Simulation summary

[r2SCAN with the coupling to phonons] Nb2S in P4/nmm: γ (r2SCAN, with SOC correction if any) = 8.12 mJ/(mol K²)
[HSE06 + spin-orbit coupling] orthorhombic Co2Sb2ScTa in Pmn2_1: Seebeck coefficient S of the undoped material at 900 K = -49 μV K⁻¹
[r2SCAN] LaV2Al20 in Fd-3m: E_f = -0.22 eV/atom
[r2SCAN] orthorhombic CoRu in Pmma: bulk modulus K = 249 GPa
[r2SCAN] AgRuF7 in P21/c: volume per atom = 14.3 Å^3/atom [observed: volume 14.41 Å³/atom (diffraction)]
[HSE12] CrCu2Pd in P4/mmm: theoretical energy band gap = 0.00 eV
[HSE06] zinc-blende MgSe: theoretical smallest valence-to-conduction band separation at the same k-point = 3.67 eV, theoretical band gap with SOC = 3.53 eV [observed: band gap 4.05 eV (zinc blende, 300 K)]
[r2SCAN+rVV10] glassy Hf0.49Al0.4Zn0.11O1.69 (remark: a learned potential made the glass): mass density (ρ) = 7.07 g cm⁻³
[LDA] triclinic C6H8Cl6Cu2N4 in P-1, -1.6% biaxial strain in the (001) plane (remark: not the ground state): magnetic moment per atom = 0.01 Bohr magnetons per atom
[r2SCAN+rVV10 with HSE06 band edges] P6_3/mmc Ru (10-10)/P2/c GdTaO4 (001) interface (remark: this method failed a lab check: a barrier's change between two metals on one substrate; 4f levels left out): Ec − EF at the interface = 2.00 eV, EF − Ev at the interface = 3.60 eV
[r2SCAN + spin-orbit coupling] FeC6O4Cl2·3H2O in C2/c: magnetocrystalline anisotropy coefficient = 0.35 MJ/m³, magnetic anisotropy ΔE = 0.51 meV per magnetic atom, anisotropy field = 4.4 T, magnetic hardness parameter = 3.30, theoretical maximum energy product = 8 kJ/m³, spin magnetization μ₀M = 0.20 T
[r2SCAN+rVV10] Fe3Te2Se in Cmm2: E_hull = 1 meV atom⁻¹, atomization energy per atom = 3.94 eV/atom, calculated density = 5.86 g cm⁻³, spin-orbit-corrected formation energy per atom = -0.188 eV/atom
[r2SCAN] tetragonal Co4Cu4MnNiPt2 in I4/mmm: density of electronic states g(E) within roughly 0.4 eV on either side of the Fermi level = 0.594 states/eV per atom, spin polarisation of the electronic states near the Fermi level = -51.64 %, highest zone-center phonon frequency of the computed cell = 260.9 cm⁻¹, maximum site-projected spin moment = 3.910 μB, excess enthalpy over a mechanical mixture of P4/mmm Cu2Co2PtNi and P4/mmm Cu2Co2PtMn = -42.50 meV atom⁻¹
[r2SCAN] cubic Ca3Ga2O12Si3 in Ia-3d, at 600 K: isotopically pure κph = 4.4 W/(m·K), constant-volume volumetric heat capacity ρc_v = 3.44 MJ/(m³ K), heat-capacity-weighted mean anharmonic linewidth relative to frequency (%) = 2.5, 3rd-order/2nd-order force ratio in percent for thermal displacements with classical statistics = 19
[r2SCAN] triclinic CaLaO6SbSr in P-1: single-crystal elastic constant C24 = 6.6 GPa, single-crystal elastic constant C25 = 16.8 GPa, single-crystal elastic constant C26 = 6.1 GPa, single-crystal elastic constant C34 = 8.0 GPa, single-crystal elastic constant C35 = -14.4 GPa, single-crystal elastic constant C36 = 1.3 GPa
[HSE06] cubic perovskite CsF3Yb: theoretical smallest valence-to-conduction band separation at the same k-point = 1.84 eV, theoretical band gap with SOC = 1.20 eV, theoretical smallest same-k valence-to-conduction gap with SOC = 1.20 eV